Simulation summary

NiCu (space group P4/mmm), in the IrCu lattice by DFT-PBEsol => lowest optical-branch frequency at the BZ center (negative for an imaginary mode) 149.2 cm^-1
cubic zinc sulphide, under 5 GPa by revPBE+D3(BJ) => me* 0.19 m_e; vs experiment: ZnS (zincblende, F-43m) at ambient pressure: electron mass = 0.3 m_e (298 K)
SnSiO4 (space group C2), under uniaxial strain of +2% in the [001] direction by MS2 => me* 0.63 m_e
Pt3Se4Te2, free-standing 2D crystal, two monolayers in the same orientation, selenium above selenium by PBE+D3(BJ) (remark: doubtful) => density of states within about 0.2 eV of the Fermi energy 0.279 states/eV per atom
NiSe6I2 (space group P-1) by r2SCAN+rVV10 => magnetic moment 0.0 Bohr magnetons per atom
Ba2CdWO6 (space group P-3m1) by DFT-HSE06 => magnetic moment 0.0 Bohr magnetons per atom
lead(II) bromide (PbBr2) (space group P321), temperature: 300 by PET-OMAD, anharmonic (SCPH) (on a structure that the potential relaxed and DFT didn't) => lowest static mode wavenumber in the superlattice at 300 K from SCPH using a machine-learned force field -22 cm^-1, static ω of the softest cell-doubling phonon (T = 300 K, SCPH, ML potential) -22 cm^-1, lowest static optical phonon frequency at Γ, if that mode is polar (SCPH, ML potential, 300 K) -10 cm^-1, degree of anharmonicity σ at 300 K from SCPH with a machine-learning potential 0.67
barium selenide (BaSe) (space group Fm-3m), in the PbSe lattice by DFT-HSE06 => calculated band gap Eg 2.3 eV; vs experiment: unstrained BaSe (phase not stated): band gap = 3.42 eV (2 K, indirect, X-Γ)
Ti2VCN2 (space group I4mm) by DFT-PBEsol => density of states within about 0.2 eV of the Fermi energy 0.444 states/eV per atom, Voigt–Reuss–Hill shear modulus 209.7 GPa, aggregate Young's modulus Y (VRH) 510.2 GPa, C11 567.5 GPa, C12 217.8 GPa, C13 123.4 GPa
β-HGaO2 by DFT-PBEsol => V/N 8 Å^3/atom; vs experiment: HGaO2 (Pnma): volume = 8.21 Å³/atom (303 K, diffraction)
cubic lithium antimonide by DFT-PBEsol => Poisson's ratio (Voigt–Reuss–Hill average) 0.178, aggregate compressional wave velocity VP 4.518 km s⁻¹, S-wave velocity of the polycrystalline material 2.828 km s⁻¹, Debye temperature from elastic wave velocities 360.1 K
SrFI (space group P4/nmm), sheet, 1 layer by SevenNet-0+D3(BJ) (machine-learned potential) => cleavage energy 0.3 J m-2
hexagonal La2O3 (space group P-3m1), +0.5% uniaxial strain along [11-20] by SCAN => calculated Eg^dir 4.351 eV; vs experiment: La2O3 (C-form, Ia-3): optical gap = 5.6 eV (film, onset of strong absorption, UV absorption edge)
SrPt3P (space group I4mm) by DFT-PBEsol => V/N 18 Å^3/atom
6H-SiC (space group P63mc) by HSE03 => calculated max. energy gap near EF 2.713 eV, calculated energy gap between occupied and unoccupied states 2.713 eV; vs experiment: band gap = 3.03 eV (6H)
Sb2SSeI2, free-standing 2D crystal, biaxially strained in plane by -1.5% by PBE+D3 (remark: doubtful) => hole effective mass (harmonic mean over directions) 2.018 m_e
CsTlO (space group C2/m) by r2SCAN+rVV10 => ΔEf -1.1 eV per atom
PbCuBS3 (space group P213) by r2SCAN+rVV10 => calculated band gap Eg 1.6 eV
Ra2P2Se6 (space group R-3m) by r2SCAN+rVV10 => magnetic moment 0.0 Bohr magnetons per atom
Rb2NaGaAs2 (space group Pccm) by rev-vdW-DF2 => ΔEf -0.5 eV per atom
cubic NiP2 (space group Pa-3) by DFT-PBEsol => ΔEf -0.5 eV per atom; vs experiment: NiP2 (C2/c): formation enthalpy = -30.9 kcal/mol (298 K)
GdBiThO2 (space group I4mm) by DFT-r2SCAN => V/N 21 Å^3/atom
LaGdI6 (space group R-3) by r2SCAN+rVV10 => magnetic moment 0.9 Bohr magnetons per atom
gold(I) sulfide (Au2S) (space group Pn-3m) by DFT-r2SCAN => V/N 24 Å^3/atom; vs experiment: volume = 21.09 Å³/atom (diffraction)
KNi6N2 (space group Fd-3m) by r2SCAN+rVV10 => density ρ 5.94 g cm⁻³, decomposition energy ΔEd (compound minus competing phases) 207 meV/atom, cohesive energy Ec 4.32 eV per atom, density of states at the Fermi energy 0.21 per eV per atom
Ra2BaZrO5 (space group P4mm) by DFT-r2SCAN => largest {hkl} Wulff area fraction 50 %, crystal elongation from the Wulff construction 1, 5 nm particle formation energy -3.034 eV per atom
CdZn2S3 (space group I-4m2) by DFT-PBEsol => lowest optical-branch frequency at the BZ center (negative for an imaginary mode) 60.01 cm^-1, κl,avg (300 K) 13.14 W m⁻¹ K⁻¹, 300 K lattice thermal conductivity (LTC) transverse to the c axis 14.51 W m⁻¹ K⁻¹, average lattice thermal conductivity of the isotopically pure crystal at 300 K 14.03 W m⁻¹ K⁻¹
MnBi2Te4, sheet, two layers, parallel, Te over a deeper Te by PBE+rVV10L+U => conduction band minimum below the vacuum level 4.0 eV
LiScSe2 (space group Cmme) by r2SCAN+rVV10 => V/N 20 Å^3/atom
LiBGeSe4 (space group I-4) by PET-OMat-S+D3(BJ) (machine-learned potential) => C44 26.49 GPa, Poisson's ratio (Voigt–Reuss–Hill average) 0.301, aggregate compressional wave velocity VP 3.618 km s⁻¹, S-wave velocity of the polycrystalline material 1.930 km s⁻¹, Debye temperature from elastic wave velocities 229.3 K
BaSn2Te2S (space group Imm2) by DFT-r2SCAN => high-frequency relative permittivity 17.43, frequency of the lowest Γ-point optical mode -80 cm^-1, maximum zone-center phonon frequency with LO-TO splitting 173 cm^-1
KTeSe (space group P41212) by r2SCAN+rVV10 => magnetic moment 0.0 Bohr magnetons per atom